Simulation summary

formula & symmetry & case & measured & functional & remark & highest optical phonon frequency at Γ [cm⁻¹] \\
\hline
BaLaSn2O6 & Fm-3m, no. 225 & - & - & HSE06 & without LO-TO splitting & 576 \\
Ca2InIO6 & R3, no. 146 & - & - & r²SCAN & without LO-TO splitting & 674 \\
Pd6AuCu2Sn3 & Pmmm & - & - & SevenNet-0 (machine-learned potential) & without LO-TO splitting & 159 \\
Mg2Mn3O8 & R-3m, no. 166 & - & - & r2SCAN+U & without LO-TO splitting & 696 \\
Ca2Ir3As & R-3m & - & - & r²SCAN & without LO-TO splitting & 258 \\
In3Ga2As5 & R3m & - & In0.6Ga0.4As (alloy, F-43m): highest zone-centre phonon = 255 cm⁻¹ (far-infrared reflectivity) & PBEsol & without LO-TO splitting & 254 \\
Sb2TeSe2 & R3m, no. 160 & - & - & r2SCAN+rVV10 & without LO-TO splitting & 195 \\
ordered HfIn0.5Ga0.5 & P4/mmm, no. 123 & - & - & optB86b-vdW & without LO-TO splitting & 206 \\
Ag2MnF5 & C2/c, no. 15 & - & - & r2SCAN+U & without LO-TO splitting & 566 \\
Sr5Ag2F12 & C2/m & - & - & r²SCAN & has imaginary modes; without LO-TO splitting & 385 \\
CaCu2F9 & P321, no. 150 & - & - & r²SCAN & without LO-TO splitting & 600 \\
La5Si3O & I4/mcm, no. 140 & - & - & r²SCAN & has imaginary modes; without LO-TO splitting & 344 \\
scheelite SrWO4 & I41/a & - & highest zone-centre phonon = 921 cm⁻¹ (room-temperature Raman scattering) & PET-OMAD-S (machine-learned potential) & without LO-TO splitting & 906 \\
Hf3VFe8 & R3m, no. 160 & - & - & PET-OMat-S (machine-learned potential) & without LO-TO splitting & 358 \\
Mn2Co3Zn & P-3m1, no. 164 & - & - & MACE-MPA-0 (machine-learned potential) & without LO-TO splitting & 253 \\
LaScIrO6 & P-31c & - & - & r²SCAN & without LO-TO splitting & 725 \\
Ga3Al3P4As2 & P3m1, no. 156 & - & - & PBEsol & without LO-TO splitting & 457 \\
Fe2Ga2S5 & P-3m1, no. 164 & under uniaxial strain of +2.4% in the [11-20] direction & - & rVV10 & not the ground state; without LO-TO splitting & 374 \\
TiAu6Al6 & Immm, no. 71 & - & - & PET-OMat-S (machine-learned potential) & without LO-TO splitting & 341 \\
kotulskite (PdTe) & P6_3/mmc, no. 194 & biaxial ε∥ = -0.5%, (0001) plane & - & PBEsol & without LO-TO splitting & 182 \\
ordered Cd0.4Zn0.6O & Cm, no. 8 & - & - & r²SCAN & without LO-TO splitting & 550 \\
KCaF3 & Pnma & - & - & r²SCAN & without LO-TO splitting & 445 \\
NiPS & P2_13, no. 198 & - & - & r²SCAN & without LO-TO splitting & 438 \\
InSbS3 & Cmc2_1, no. 36 & under uniaxial strain of +1.2% in the [010] direction & - & HSE06+D3(BJ) & without LO-TO splitting & 335 \\